First-principles data

1. BaSbO2Cl [#63]: DFT (r2SCAN) electronic permittivity by r2SCAN 3.77
2. Ge4Ir6As4S9 [#36]: DFT (r2SCAN) electronic permittivity behind the polarons 12.55, static permittivity behind the polarons 16.3, mean energy of the longitudinal polar phonons 34 meV
3. Ca2Be2ZrN4 [P21/c], compare: mixture: RPBE volume in RPBE 12.01 Å³ per atom, formation energy in RPBE -1.070 eV per atom
4. beryllium metaphosphate [#96]: r2SCAN+rVV10 energy of formation -2.52 eV per atom
5. Ti36Al20N21 [#156]: DFT (r2SCAN) lowest plasma frequency of any direction 0.01 eV, highest plasma frequency of any direction 3.87 eV, resistivity times mean free path 19.8 10⁻¹⁶ Ω m², resistivity times mean free path, along the best axis 13.2 10⁻¹⁶ Ω m², root-mean-square Fermi velocity 3.38 10⁵ m/s, ratio of the middle to the lowest plasma frequency 12.9
6. KSb [#14]: r2SCAN+rVV10 share of the lattice thermal conductivity that is tunnelling between modes in r2SCAN with dispersion forces at 300 K 15 %, mean width of the phonons, as a share of their frequency, in r2SCAN with dispersion forces at 300 K 3.7 %, free path beyond which half of the heat is carried at 300 K by the Boltzmann equation in r2SCAN 17.4 nm, mean lattice thermal conductivity with one isotope of each element at 300 K by the Boltzmann equation in r2SCAN 0.76 W/(m K), share of the heat-carrying phonons' scattering that is by four-phonon collisions at 300 K by the Boltzmann equation in r2SCAN 7 %, lattice thermal conductivity in its best direction at 300 K by the Boltzmann equation in r2SCAN 0.99 W/(m K)
7. HfRh3 [Pm-3m], -3.6% biaxial strain in the (001) plane, other dimensions held: DFT-PBE density of states within about 0.2 eV of the Fermi level 0.781 states/eV per atom, mean Fermi velocity 4.783 10⁵ m/s
8. potassium diiodoargentate [#62]: r2SCAN+rVV10 volume 37.3 Å³ per atom
9. aluminum nitride: DFT (LDA) volume 10.3 Å³ per atom [expt.: volume = 10.43 Å³/atom (diffraction)]
10. BaMoO3(SeO3) [P21/c]: r2SCAN+rVV10 density 5.18 g/cm³, energy above competing phases -13 meV/atom, cohesive energy 5.26 eV/atom
11. C15 TaV2 [Fd-3m]: DFT-PBEsol (remark: without LO-TO splitting) top optical phonon 372 cm⁻¹
12. Ti2VB6 [#166]: LAK (remark: doubtful: it includes the strain energy of another functional's geometry) energy of mixing from TiB2 and VB2 in the P6/mmm structure 6.768 meV/atom